{"compound": "RuTi", "space_group": "Pnma, No. 62", "method": "r²SCAN+rVV10", "heat of formation [eV per atom]": -0.47, "lab value": "RuTi (Pm-3m): formation enthalpy = -154 kJ/mol (by calorimetry)"}
{"compound": "CdO3Zn2", "space_group": "Immm, No. 71", "method": "GGA-PBEsol", "heat of formation [eV per atom]": -1.21}
{"compound": "Bi4Ge3O12", "space_group": "I-43d, No. 220", "method": "vdW-DF3-opt2", "heat of formation [eV per atom]": -1.61}
{"compound": "Nb3S6W", "space_group": "R3, No. 146", "method": "r²SCAN", "heat of formation [eV per atom]": -0.98}
{"compound": "Cu2GeSe2Te", "space_group": "Imm2, No. 44", "method": "r²SCAN", "heat of formation [eV per atom]": -0.24}
{"compound": "Cu2F8NaYb", "space_group": "I422, No. 97", "method": "r²SCAN+U", "heat of formation [eV per atom]": -2.85}
{"compound": "Co5Zr", "space_group": "Cmmm, No. 65", "method": "WC", "remark": "doubtful: it includes the strain energy of another functional's geometry", "heat of formation [eV per atom]": -0.09}
{"compound": "LiMo2O8Sb", "space_group": "C2/c, No. 15", "method": "r²SCAN", "heat of formation [eV per atom]": -2.02}
{"compound": "Al3Cu2Rh", "space_group": "P4/mmm, No. 123", "method": "SCAN", "remark": "doubtful: it includes the strain energy of another functional's geometry", "heat of formation [eV per atom]": -0.65}
{"compound": "AsCa", "space_group": "P-62m, No. 189", "method": "rev-vdW-DF2", "heat of formation [eV per atom]": -1.16}
{"compound": "Bi3CuHf2", "space_group": "P-4m2, No. 115", "method": "PET-OMat-S (machine-learned potential)", "heat of formation [eV per atom]": -0.01}
{"compound": "Cl6Na3Tm", "space_group": "R-3, No. 148", "method": "r²SCAN+rVV10", "heat of formation [eV per atom]": -2.36}
{"compound": "BeFe", "space_group": "P4/mmm, No. 123", "method": "r²SCAN", "heat of formation [eV per atom]": -0.10}
{"compound": "Br5KU", "space_group": "C2/c, No. 15", "method": "r²SCAN+U", "heat of formation [eV per atom]": -1.72}
{"compound": "Ag3Pd", "space_group": "I4/mmm, No. 139", "method": "HSE", "heat of formation [eV per atom]": -0.10}
{"compound": "Ge2ScZn", "space_group": "P4/nmm, No. 129", "system": "treated as non-magnetic", "method": "r²SCAN", "heat of formation [eV per atom]": -0.44}